LiGe [P4/mmm], compare: structure by GGA-PBEsol → volume V from the PBE functional revised for solids (PBEsol) 15.27 A^3/atom, E_f (PBEsol) -0.305 eV per atom; vs experiment: LiGe (I41/a): volume 17.23 Å³/atom (293 K, diffraction)
SrCuAs [P63/mmc], compare: mixture by GGA-PBEsol → volume V from the PBE functional revised for solids (PBEsol) 21.64 A^3/atom, E_f (PBEsol) -0.815 eV per atom